DFT results

GGA-PBEsol run on Ag-Al compound AgAl [P2/m, monoclinic] finished: frequency of the lowest Γ-point optical mode (negative values denote imaginary frequencies) = 67.84 cm^-1
PET-OMat-S (machine-learned potential) run on rock-salt lanthanum monoselenide finished: V/N = 28.4 Å³ per atom; vs experiment: volume = 27.65 Å³/atom (diffraction)
r²SCAN run on Ba-Au-Pb compound BaAuPb₃ [I4mm, tetragonal] finished: V/N = 31.8 Å³ per atom
GGA-PBEsol run on Rh-Ni-Ti compound RhNiTi₂ [P4/mmm, tetragonal] finished: density ρ = 7.777 g/cm3, mean nearest-neighbour distance = 2.595 Å, unit-cell parameter a = 2.950 Å, lattice constant c = 6.314 Å, average distance from the Ti site to its 14 nearest neighbors = 2.789 Å
rev-vdW-DF2 run on potassium hydride K₃H₂ [P3̄m1, trigonal] finished: V/N = 30.1 Å³ per atom
r²SCAN run on potassium lanthanum niobium oxide KLa₂NbO₆ [C2/m, monoclinic] finished: density ρ = 5.32 g/cm3, energy of cohesion = 6.51 eV atom⁻¹
r2SCAN+rVV10 run on GeSb₄Te₄ [P3̄m1, trigonal] finished: magnetization M = 0.00 μB per atom
r²SCAN run on yttrium nickel aluminum germanide Y₂NiAl₄Ge₂ [I4/mmm, tetragonal] finished: density ρ = 4.93 g/cm3, ΔE vs. competing phases = -17 meV/atom, energy of cohesion = 4.58 eV atom⁻¹, density of states at the Fermi energy = 0.33 per eV per atom
r²SCAN run on yttrium technetium oxide Y₂TcO₅ [C2/m, monoclinic] finished: density ρ = 5.59 g/cm3, ΔE vs. competing phases = -14 meV/atom, energy of cohesion = 6.70 eV atom⁻¹
GFN1-xTB (tight binding) run on diamond cubic tin, +3% biaxial strain in the (001) plane, other dimensions held (remark: without LO-TO splitting) finished: highest Γ-point phonon frequency = 201 cm^-1; vs experiment: Sn (diamond cubic (alpha-Sn), Fd-3m): highest zone-centre phonon = 198 cm⁻¹ (film, 300 K, Raman spectroscopy)
LDA run on boron phosphide [P6̄m2, hexagonal], two-dimensional crystal, 2 layers finished: energy of cleavage = 0.17 J m-2
HSEsol run on BGGSe [P3, trigonal], no spin finished: calculated band gap = 2.34 eV; vs experiment: BaGa2GeSe6 (alloy, R3): band gap = 2.22 eV
the study of a defect (r2SCAN+rVV10, against HSE06's band edges) run on anorpiment (arsenic trisulfide), hydrogen interstitial finished: mid-gap defect formation energy in the most favourable chemical-potential limit = 1.54 eV
PBEsol, Reuss's bound at 300 K run on tantalum ruthenium antimonide TaRuSb [F4̄3m, cubic] finished: PBEsol-calculated K_Reuss at room temperature = 189 GPa
GGA-PBE run on BiSbSeTe₂, two-dimensional crystal finished: formation energy from the elements = -0.24 eV atom⁻¹
r²SCAN run on calcium palladium gold germanide CaPd₂AuGe [P4/nmm, tetragonal] finished: V/N = 19.2 Å³ per atom
GGA-PBEsol run on Ge₂Si [Fm3̄m, cubic] finished: formation energy from the elements = 0.34 eV atom⁻¹
r²SCAN run on Zr-Tc compound ZrTc [Pm3̄m, cubic] finished: formation energy from the elements = -0.40 eV atom⁻¹
r²SCAN run on sodium iridium oxide Na₄IrO₄ [Pmmm, orthorhombic] finished: maximum magnetic moment on an individual atom = 1.02 μB, μ_0M = 0.00 T, energy by which FM order is favored over the best competing order = -46 meV per magnetic atom
GGA-PBEsol run on sodium telluride [Fm3̄m, cubic], at 6 GPa finished: V/N = 26.1 Å³ per atom; vs experiment: Na2Te (Fm-3m) at ambient pressure: volume = 32.60 Å³/atom (diffraction)
r²SCAN run on La3Th [R-3m] finished: density ρ = 7.61 g/cm3, energy of cohesion = 4.42 eV atom⁻¹
GGA-PBEsol run on scandium gold germanide ScAuGe [P6₃mc, hexagonal], at 5 GPa (remark: doubtful) finished: phonon-limited in-plane resistivity ρ_ab at room temperature = 39.02 μΩ cm, phonon-limited electrical resistivity ρ_c at room temperature = 112.9 μΩ cm, total EPC strength λ = 0.341, conduction-electron mean free path at room temperature = 47.35 nm; vs experiment: ScAuGe (P63mc) at ambient pressure: resistivity = 60 μΩ cm (polycrystal, 300 K)
r²SCAN run on Zr-Ga compound Zr₃Ga [I4̄2m, tetragonal] finished: calculated band gap = 0.00 eV
r²SCAN run on ScPtP [Pnma] finished: shear modulus of elasticity = 69 GPa, elastic modulus (E) = 180 GPa
r2SCAN+rVV10 run on AuTeI [P2₁/c, monoclinic] finished: magnetization M = 0.00 μB per atom
RPBE run on rhombohedral germanium telluride, +3% biaxial strain in the (11-20) plane finished: calculated minimum direct band gap = 0.932 eV
r²SCAN run on Ni4BeSi [Pmn21] finished: density ρ = 7.54 g/cm3, ΔE vs. competing phases = 20 meV/atom, energy of cohesion = 4.94 eV atom⁻¹, density of states at the Fermi energy = 0.60 per eV per atom
r²SCAN run on copper nickel tin sulfide [C2, monoclinic] finished: formation energy from the elements = -0.44 eV atom⁻¹
r²SCAN run on cesium silver yttrium fluoride Cs₂AgYF₆ [Fm3̄m, cubic] finished: r2SCAN-calculated ε_inf = 2.35
r²SCAN run on Li3Mn2Sn2 [Cmmm] finished: formation energy from the elements = 0.25 eV atom⁻¹
LDA run on Au-Cu-Al compound AuCuAl [F4̄3m, cubic] finished: elastic constant C44 = 2.12 GPa, Poisson's ratio (Voigt–Reuss–Hill average) = 0.486
r2SCAN+rVV10 run on K2BaAu3Sb3 [P63/mcm] finished: maximum directional plasma frequency ω_p,max = 4.41 eV, plasma frequency anisotropy (ω_p,max − ω_p,min) = 3.84 eV